Q: What does r²SCAN+D3(BJ) give for zinc metatitanate in No. 36 (+3% strain along the [010] axis, no transverse cell relaxation)?
A: The mean high-frequency relative permittivity is 5.408 and the polarization-averaged long-wavelength refractive index is 2.325.

Task: estimate the DFT-PBEsol result for RhAgS2 in No. 166 (remark: doubtful).
Answer: mean high-frequency relative permittivity 14.41 and polarization-averaged long-wavelength refractive index 3.797

Task: estimate the r²SCAN+D3(BJ) result for MgNa2Cl4 in No. 65.
Answer: mean high-frequency relative permittivity 2.428 and polarization-averaged long-wavelength refractive index 1.558
When MgNa2Cl4 (Pbam) is measured, the refractive index is 1.6 (at 589 nm, greatest principal value).

Task: estimate the DFT-PBEsol result for CdAsS2Br in C2/m (remark: doubtful).
Answer: mean high-frequency relative permittivity 9.334 and polarization-averaged long-wavelength refractive index 3.055

Task: estimate the DFT-r2SCAN result for hafnium(IV) sulfide in No. 12.
Answer: mean high-frequency relative permittivity 8.413 and polarization-averaged long-wavelength refractive index 2.901
Experiment gives HfS2 (P-3m1) an electronic permittivity of 6.2 (in the basal plane) and a refractive index of 2.49.

Task: estimate the DFT-r2SCAN result for AlGaHgTeSe3 in No. 1.
Answer: mean high-frequency relative permittivity 7.365 and polarization-averaged long-wavelength refractive index 2.714

Task: estimate the r²SCAN+D3(BJ) result for Cu2SiS3 in No. 36 (+1.5% equibiaxial strain in (010)).
Answer: mean high-frequency relative permittivity 7.875 and polarization-averaged long-wavelength refractive index 2.806

Task: estimate the r²SCAN+D3(BJ) result for tetragonal double perovskite GaSr2SbO6.
Answer: mean high-frequency relative permittivity 3.961, polarization-averaged long-wavelength refractive index 1.990 and birefringence (ne − no) 0.008

Task: estimate the DFT-PBEsol result for RbNaTe in No. 216.
Answer: mean high-frequency relative permittivity 3.992, polarization-averaged long-wavelength refractive index 1.998 and birefringence (ne − no) 0.000

Q: What does DFT-PBEsol give for MgZn4Se4Te in Imm2 (remark: doubtful)?
A: The mean high-frequency relative permittivity is 7.181 and the polarization-averaged long-wavelength refractive index is 2.680.

Q: What does DFT-PBEsol give for TiGe3O8 in No. 115?
A: The mean high-frequency relative permittivity is 2.538, the polarization-averaged long-wavelength refractive index is 1.593 and the birefringence (ne − no) is 0.002.

Task: estimate the r²SCAN+D3(BJ)-ATM result for Cd5MgS2Te4 in No. 156 (remark: doubtful).
Answer: mean high-frequency relative permittivity 6.494 and polarization-averaged long-wavelength refractive index 2.548